Simulation summary

We ran HSE06 on Li3Cl2At (Imm2) (under biaxial strain of -1.2% in the (001) plane) and found that its volume is 25 Å³/atom. We ran r2SCAN on V2FeNi6 (C2/m) and found that its volume is 11 Å³/atom. We ran PET-OMat-S (machine-learned potential) on GdCoPb2Si (Fmm2) and found that its volume is 23 Å³/atom. When Cd4Hg3S6Se (R3m) (pressurized to 4 GPa) is calculated with HSE06, the volume is 25 Å³/atom. When Si2Ge3C (P3m1) is calculated with HSE06, the volume is 18 Å³/atom. We ran r2SCAN on SrBeAl(BO3)2F (R3) and found that its volume is 13 Å³/atom. When Sc11Ni4In9 (Cmmm) is calculated with r2SCAN, the volume is 20 Å³/atom. Measurements on C26H10F2N4S2 (P-1) at ambient pressure find a volume of 11.63 Å³/atom (298 K, diffraction). We ran r2SCAN+D3(BJ) on C26H10F2N4S2 (P-1) (at 1 GPa) and found that its volume is 10 Å³/atom. We ran HSE06 on CsRbPdC2 (P3m1) and found that its volume is 28 Å³/atom. We ran r2SCAN+U on Ca2TbUO6 (R3) and found that its volume is 15 Å³/atom. When LaCuTe2 (P2/m) is calculated with r2SCAN+rVV10, the volume is 30 Å³/atom. Measurements on ThSb2 (P4/nmm) find a volume of 28.97 Å³/atom (diffraction). When thorium diantimonide (P4/nmm) is calculated with r2SCAN+rVV10, the volume is 29 Å³/atom. In experiments on unstrained NbSe2 (R3m), the volume is 21.62 Å³/atom (diffraction). We ran rVV10 on 3R-NbSe2 (R3m) (+1% biaxial strain in the (0001) plane) and found that its volume is 23 Å³/atom. When Ca3AuSb (P21/m) is calculated with r2SCAN+rVV10, the volume is 29 Å³/atom. When Ti8GaSb2 (C2/m) is calculated with r2SCAN, the volume is 18 Å³/atom. In experiments on IrSn2 (Fm-3m), the volume is 21.22 Å³/atom (diffraction). We ran HSE12 on IrSn2 (I4/mcm) and found that its volume is 19 Å³/atom. When K2SrI4 (C2/m) is calculated with r2SCAN, the volume is 47 Å³/atom. We ran PBEsol on CaCu4P2 (R-3m) and found that its volume is 14 Å³/atom. When PbBi2MgO6 (R3) is calculated with r2SCAN, the volume is 14 Å³/atom. When Ba3Fe2HfO8 (P-3m1) is calculated with r2SCAN+U, the volume is 16 Å³/atom. When CdMg3O4 (R-3m) is calculated with SevenNet-0 (machine-learned potential), the volume is 11 Å³/atom. We ran LDA on CrPt (Pmma) (remark: not the ground state; doubtful) and found that its volume is 13 Å³/atom. We ran PET-OMat-S (machine-learned potential) on Pb5S4Se (I4/m) and found that its volume is 28 Å³/atom. We ran r2SCAN on Ti4C3N (Pm-3m) and found that its volume is 10 Å³/atom.